Simulation summary

compound; space group; case; functional; remark; result; observed
cubic LiIn3; Pm-3m; at the lattice parameters of YIn3; WC; doubtful; "DOS near E_F (about ±0.2 eV) 0.484 states/eV per atom; average band velocity magnitude at E_F 10.09 10⁵ m/s"; -
tetragonal YC2; I4/mmm; at 3 GPa; DFT (r2SCAN); -; "DOS near E_F (about ±0.2 eV) 0.243 states/eV per atom; average band velocity magnitude at E_F 9.766 10⁵ m/s; direction-averaged ω_p 7.116 eV; in-plane Drude plasma frequency 6.552 eV; ħω_p,c 8.129 eV; direction-averaged ρλ 10.34 10⁻¹⁶ Ω m²"; -
trigonal TaSiC2; P3m1; biaxially strained by +4.5% in the (0001) plane; LAK; -; "DOS near E_F (about ±0.2 eV) 0.413 states/eV per atom; average band velocity magnitude at E_F 3.572 10⁵ m/s"; -
tetragonal Nb2HfCN2; I4/mmm; -; DFT (LDA); -; DOS near E_F (about ±0.2 eV) 0.391 states/eV per atom; -
Heusler LuPd2Pb; Fm-3m; -; DFT-PBEsol; -; "DOS near E_F (about ±0.2 eV) 0.453 states/eV per atom; average band velocity magnitude at E_F 6.253 10⁵ m/s; shear modulus (VRH average) 27.81 GPa; E_Hill 77.24 GPa; stiffness matrix element C11 132.4 GPa; stiffness matrix element C12 107.2 GPa"; -
CoNi; Fd-3m; (001) surface, 3.5 Å film; rev-vdW-DF2; -; "DOS near E_F (about ±0.2 eV) 1.356 states/eV per atom; DOS spin polarization near E_F -75.16 %; largest atomic spin magnetic moment 1.803 μ_B"; -
GeS; P-6m2; -; DFT (LDA); -; "DOS near E_F (about ±0.2 eV) 0.306 states/eV per atom; average band velocity magnitude at E_F 7.340 10⁵ m/s"; -
trigonal VNbCN; P3m1; -; DFT-PBEsol; -; "DOS near E_F (about ±0.2 eV) 0.502 states/eV per atom; average band velocity magnitude at E_F 3.607 10⁵ m/s; shear modulus (VRH average) 154.6 GPa; E_Hill 399.7 GPa; stiffness matrix element C11 575.0 GPa; stiffness matrix element C12 198.1 GPa"; -
NiSO; -; sheet, two monolayers stacked with a 180° twist, oxygen above sulfur; rev-vdW-DF2; -; "DOS near E_F (about ±0.2 eV) 0.911 states/eV per atom; DOS spin polarization near E_F -13.37 %; largest atomic spin magnetic moment 0.640 μ_B; adhesion energy between the two layers -0.016 J m-2"; -
Ta2AgAl5; P4/mmm; -; r2SCAN+D3(BJ); -; DOS near E_F (about ±0.2 eV) 0.529 states/eV per atom; -
TiAl2; I4/mmm; -; DFT-PBE; -; "DOS near E_F (about ±0.2 eV) 0.517 states/eV per atom; average band velocity magnitude at E_F 4.600 10⁵ m/s"; -
monoclinic CuAl; P2/m; at the lattice parameters of AgAl; DFT (LDA); -; DOS near E_F (about ±0.2 eV) 0.394 states/eV per atom; -
BaAg2Pb; R-3m; -; r2SCAN+D3(BJ); -; "DOS near E_F (about ±0.2 eV) 0.286 states/eV per atom; average band velocity magnitude at E_F 7.246 10⁵ m/s"; -
δ-TiCu; P4/mmm; -; DFT-PBE; -; "DOS near E_F (about ±0.2 eV) 1.331 states/eV per atom; average band velocity magnitude at E_F 3.647 10⁵ m/s"; -
L12 Pt3Lu; Pm-3m; -; DFT-PBEsol; -; "DOS near E_F (about ±0.2 eV) 0.673 states/eV per atom; average band velocity magnitude at E_F 4.042 10⁵ m/s; direction-averaged ω_p 4.923 eV; direction-averaged ρλ 10.23 10⁻¹⁶ Ω m²"; -
PdSe; P63/mmc; (11-20) surface, 7.6 Å film; DFT (r2SCAN); -; DOS near E_F (about ±0.2 eV) 0.554 states/eV per atom; -
Heusler LiNi2Ge; -; -; DFT (r2SCAN); -; "DOS near E_F (about ±0.2 eV) 0.622 states/eV per atom; average band velocity magnitude at E_F 4.832 10⁵ m/s; shear modulus (VRH average) 44.44 GPa; E_Hill 121.4 GPa; stiffness matrix element C11 162.5 GPa; stiffness matrix element C12 145.4 GPa"; -
hexagonal LuAuGe; P63mc; biaxially strained by +3% in the (0001) plane; DFT-PBEsol; -; "DOS near E_F (about ±0.2 eV) 0.172 states/eV per atom; direction-averaged ω_p 1.910 eV; in-plane Drude plasma frequency 2.121 eV; ħω_p,c 1.397 eV; direction-averaged ρλ 68.59 10⁻¹⁶ Ω m²; basal-plane resistivity scaling figure of merit (ρ_0λ) 58.32 10⁻¹⁶ Ω m²"; -
alpha-Ti; -; biaxially strained by +1.5% in the (0001) plane; PW91; -; "DOS near E_F (about ±0.2 eV) 1.116 states/eV per atom; average band velocity magnitude at E_F 2.649 10⁵ m/s; direction-averaged ω_p 3.880 eV; in-plane Drude plasma frequency 3.923 eV; ħω_p,c 3.791 eV; direction-averaged ρλ 11.54 10⁻¹⁶ Ω m²"; unstrained Ti (P63/mmc): plasma energy = 2.52 eV (Drude fit by eye to infrared optical constants)
TiCu2Al; Fm-3m; at 4 GPa; DFT (r2SCAN); -; "DOS near E_F (about ±0.2 eV) 0.396 states/eV per atom; average band velocity magnitude at E_F 5.296 10⁵ m/s"; -
Heusler YCu2In; Fm-3m; -; DFT-PBEsol; -; "DOS near E_F (about ±0.2 eV) 0.342 states/eV per atom; average band velocity magnitude at E_F 6.759 10⁵ m/s; shear modulus (VRH average) 42.83 GPa; E_Hill 112.1 GPa; stiffness matrix element C11 142.3 GPa; stiffness matrix element C12 75.14 GPa"; -
L12 LuAl3; -; -; optB88-vdW; -; "DOS near E_F (about ±0.2 eV) 0.337 states/eV per atom; average band velocity magnitude at E_F 7.112 10⁵ m/s"; -
B2 WMo; -; -; DFT-PBEsol; -; "DOS near E_F (about ±0.2 eV) 0.517 states/eV per atom; average band velocity magnitude at E_F 6.415 10⁵ m/s; shear modulus (VRH average) 142.8 GPa; E_Hill 370.3 GPa; stiffness matrix element C11 525.8 GPa; stiffness matrix element C12 192.6 GPa"; -
B2 RuAl; Pm-3m; -; WC; -; "DOS near E_F (about ±0.2 eV) 0.773 states/eV per atom; average band velocity magnitude at E_F 5.691 10⁵ m/s; direction-averaged ω_p 7.850 eV; direction-averaged ρλ 5.557 10⁻¹⁶ Ω m²"; -
blue gold (AuIn2); -; at 1 GPa; optB88-vdW; -; "DOS near E_F (about ±0.2 eV) 0.342 states/eV per atom; average band velocity magnitude at E_F 11.85 10⁵ m/s"; -
rock-salt TaC; Fm-3m; -; DFT-PBE; -; "DOS near E_F (about ±0.2 eV) 0.315 states/eV per atom; average band velocity magnitude at E_F 9.678 10⁵ m/s"; -
rhombohedral AgFeO2; R-3m; uniaxial strain ε = +3% along [1-100]; DFT (r2SCAN); -; "DOS near E_F (about ±0.2 eV) 0.767 states/eV per atom; average band velocity magnitude at E_F 1.908 10⁵ m/s; DOS spin polarization near E_F -11.94 %; largest atomic spin magnetic moment 2.179 μ_B"; -
α-Ta2C; P-3m1; +1% uniaxial strain along [0001]; DFT (r2SCAN); -; "DOS near E_F (about ±0.2 eV) 0.226 states/eV per atom; elastic strain energy 2.012 meV atom⁻¹; applied uniaxial stress (σ > 0 for tension) 4.564 GPa"; -
cubic Pd; Fm-3m; -; DFT (r2SCAN); -; "DOS near E_F (about ±0.2 eV) 2.058 states/eV per atom; average band velocity magnitude at E_F 2.924 10⁵ m/s; direction-averaged ω_p 7.294 eV; direction-averaged ρλ 4.486 10⁻¹⁶ Ω m²"; plasma energy = 6.5 eV (crystalline, Drude fit)
C49-TiSi2(100) surface; -; 5.3 Å slab; DFT (LDA); -; DOS near E_F (about ±0.2 eV) 0.875 states/eV per atom; -
cubic Ti3AlB; Pm-3m; at the lattice parameters of Ti3AlC; TPSS; -; DOS near E_F (about ±0.2 eV) 0.550 states/eV per atom; -
cubic NaIn; Fd-3m; -; DFT-PBE; -; "DOS near E_F (about ±0.2 eV) 0.271 states/eV per atom; average band velocity magnitude at E_F 7.368 10⁵ m/s"; -